Calculated properties

Calculations on rhombohedral Al4 Cu1 In1 S8 [R3m] with DFT (r2SCAN) yield an electron polaron coupling constant α of 0.807, a stabilisation energy of the electron polaron of 41 meV, an electron polaron effective mass of 0.55 mₑ and an average LO phonon energy of 50 meV.

With PBEsol+DMFT at 600 K with a fixed double counting, we obtain for tetragonal Ca2 N4 Ti1 V1 [P4mm] (double counting: fixed, bands: pbesol, kelvin: 600) a minimum of the magnetic-ion character at the VBM and at the CBM (DMFT, 0 if gapless or if the gap is set by a wide band) of 0.00 %.

With DFT (r2SCAN), we obtain for tetragonal Hf2 N1 Sc2 Sn2 [I4/mmm] a ρλ figure of merit along the worst transport axis of 23.1 ×10⁻¹⁶ Ω m².

Calculations on tetragonal Mn2 Ta1 Zr1 [P4/mmm] with DFT (r2SCAN) yield a real part of the dielectric function at 633 nm of 15 and an imaginary part of the relative permittivity at 633 nm of 27.

With DFT (r2SCAN), we obtain for Nb2AlC MAX phase [P63/mmc] a zero-point volume expansion of 0.50 % of volume, a volume V at T = 300 K of 14.67 Å³/atom, a density at 300 K of 6.36 g/cm^3, a static bulk modulus of 184 GPa, a bulk modulus B at 0 K of 180 GPa and a bulk modulus B at 300 K of 178 GPa. In experiments on it, the density is 6.34 g/cm³ (polycrystal) and the bulk modulus is 165 GPa (polycrystal, ultrasonic speeds of sound).

With RPBE, we obtain for D019 Mn3Ge a formation energy from the elements of -0.10 eV atom⁻¹.

With MS2, we obtain for half-Heusler LuPtBi an average volume per atom of 23.7 Å³/atom.

With r²SCAN+rVV10, we obtain for orthorhombic Ba3 Ge1 Se4 [Pmn21] a ρ of 4.86 g/cm^3.

Calculations on orthorhombic C2 Cl4 N3 P1 [Cmcm] (2 GPa) with HSE06+D3(BJ) (remark: without LO-TO splitting) yield a highest Γ-point phonon frequency of 1601 cm^-1.

With hybrid DFT (HSE06), we obtain for tetragonal Cu2 Mg1 Se4 Sn1 [P-42m] a calculated Eg^dir of 0.64 eV, a calculated Eg^SOC of 0.40 eV and a calculated direct band gap with SOC of 0.56 eV.

With r²SCAN+U, we obtain for triclinic Cr3 Mn3 O16 V2 [P1] a Nv at 300 K of 6.4e+20 cm^-3, an energy offset ΔE to the next same-spin valence band of 0.04 eV and a separation of the valence-band edges of the two spin channels of 1.28 eV.

Calculations on electrons in Ba4O3 [P-43m] with r²SCAN+SOC (remark: The undoped crystal's own electrons and holes change the coefficient by 10 μV/K or more up to 10¹⁸ per cm³ at 300 K, up to 10¹⁹ at 600 K and up to 10²⁰ at 900 K, and the second set's often at heavier doping and lower temperature too. Those values hang on the gap, and on giving electrons and holes the same relaxation time. r2SCAN usually makes a gap too narrow. HSE06 gives these bands a gap of 0.46 eV) yield a thermoelectric power at 300 K and a carrier density of 1e+18 cm⁻³ of -561 uV/K, a thermoelectric power at 300 K and a carrier density of 1e+19 cm⁻³ of -374 uV/K, a thermoelectric power at 300 K and a carrier density of 1e+20 cm⁻³ of -182 uV/K and a thermoelectric power at 300 K and a carrier density of 1e+21 cm⁻³ of -42 uV/K.

Calculations on C4H14Br2CoN2O6 [P21/c] with DFT (r2SCAN) yield a net spin moment of 0.10 μB/atom.

With r²SCAN+rVV10, we obtain for monoclinic F12 Ir1 Sb1 Xe1 [Cc] an energy offset ΔE to the next same-spin valence band of 0.43 eV.

Calculations on hexagonal Au1 Cu1 Mg3 Y3 Zn1 [P-6] with DFT (r2SCAN) yield a formation energy from the elements of -0.42 eV atom⁻¹.

Calculations on monoclinic As4 Ba2 In2 Sr1 [C2/m] with HSE06+SOC yield an intrinsic charge-carrier density (ni, 600 K) of 4.7e+16 cm^-3 and an intrinsic charge-carrier density (ni, 900 K) of 1e+18 cm^-3.

With DFT (r2SCAN), we obtain for rhombohedral K1 O3 Ru1 [R-3] (under biaxial strain of +4.5% in the (0001) plane, other dimensions fixed) a ⟨dNN⟩ of 2.118 Å, a minimum distance from Ru to its nearest neighbors of 1.983 Å and a first-shell Ru bond distance (max.) of 1.993 Å.

Calculations on Zr2Co4P3 [P-62m] with DFT (r2SCAN) yield an avg. Bader vol. (Zr) of 12.4 Å3, an avg. Bader vol. (Co) of 11.2 Å3 and an avg. Bader vol. (P) of 14.9 Å3.

Calculations on monoclinic La1 N3 Ni1 [C2/m] with hybrid DFT (HSE06) yield a calculated electronic band gap of 1.10 eV.

With GW (G0W0 from HSE06), we obtain for InGa2AlSb4 [P3m1] a calculated smallest direct gap of 0.777 eV.

With r²SCAN+rVV10 with HSE06 band edges, we obtain for a missing Mg atom (V_{Mg}) in tetragonal Ag1 In1 Mg2 Se4 [I-42m] (remark: further charges may be stable) a number of singly occupied orbitals in the +2 charge state of 0.00, a number of singly occupied orbitals in the -1 charge state of 1 and a number of singly occupied orbitals in the -2 charge state of 0.00.

With DFT (r2SCAN), we obtain for monoclinic In1 Nb1 O6 Sr2 [C2/m] a 11 component of the elastic stiffness tensor in Voigt notation of 273 GPa, a 12 component of the elastic stiffness tensor in Voigt notation of 89.6 GPa, a 13 component of the elastic stiffness tensor in Voigt notation of 116 GPa, a 22 component of the elastic stiffness tensor in Voigt notation of 264 GPa, a 23 component of the elastic stiffness tensor in Voigt notation of 109 GPa and a 33 component of the elastic stiffness tensor in Voigt notation of 273 GPa.

With DFT (r2SCAN), we obtain for Li4ScIn3Si8O24 [P2] a ΔE_hull of 1 meV/atom, an energy of cohesion of 5.86 eV atom⁻¹ and a ρ of 3.80 g/cm^3.

Calculations on orthorhombic C1 Gd1 Ru2 Si1 [Cmcm] with DFT (r2SCAN) yield an avg. Bader vol. (Gd) of 15.8 Å3, an avg. Bader vol. (Ru) of 17.2 Å3, an avg. Bader vol. (Si) of 13.5 Å3 and an avg. Bader vol. (C) of 11.9 Å3.

Calculations on monoclinic S11 Te1 Zr4 [Pm] with r²SCAN+rVV10 yield a calculated electronic band gap of 0.44 eV.

With r²SCAN+rVV10 with HSE06 band edges, we obtain for PbCl2(101) on hexagonal MoTe2(0001) a valence band lineup (film measured from the substrate) of -2.24 eV and a conduction band lineup (film measured from the substrate) of 0.814 eV.

With DFT (r2SCAN), we obtain for trigonal Bi1 O6 Ru1 Sc1 [P-31c] an unscreened plasma frequency of 1.51 eV, a vF,rms of 3.16 ×10⁵ m/s, a product of electrical resistivity ρ and carrier mean free path λ of 79.4 ×10⁻¹⁶ Ω m², a smallest intraband plasma frequency of 1.43 eV, a max. plasma freq. of 1.55 eV and an electrical resistivity times electron mean free path (ρ·λ) for transport along the best axis of 76.1 ×10⁻¹⁶ Ω m².

Calculations on orthorhombic Ba2 In1 [Pnma] with DFT (r2SCAN) yield a density of states at the Fermi level of 1.28 per eV per atom.

With DFT (r2SCAN), we obtain for trigonal Ba3 Ge6 N2 O12 [P-3] a K0 of 66 GPa.

With DFT (r2SCAN), we obtain for triclinic Ga2 In5 Sn1 [P-1] an unscreened plasma frequency of 7.62 eV, a vF,rms of 11.7 ×10⁵ m/s, a product of electrical resistivity ρ and carrier mean free path λ of 10.4 ×10⁻¹⁶ Ω m², a smallest intraband plasma frequency of 7.04 eV, a max. plasma freq. of 7.97 eV and an electrical resistivity times electron mean free path (ρ·λ) for transport along the best axis of 9.57 ×10⁻¹⁶ Ω m².

Calculations on YRu2SiP [I4mm] with hybrid DFT (HSE06) yield an average DOS within approximately ±0.2 eV of the Fermi level of 0.256 states/eV per atom.

Calculations on tetragonal Hf1 Pt8 [I4/mmm] with DFT (r2SCAN) yield a Hf 5d contribution to N(EF) in states per eV per Hf atom of 0.14 and a Pt 5d contribution to N(EF) in states per eV per Pt atom of 0.96.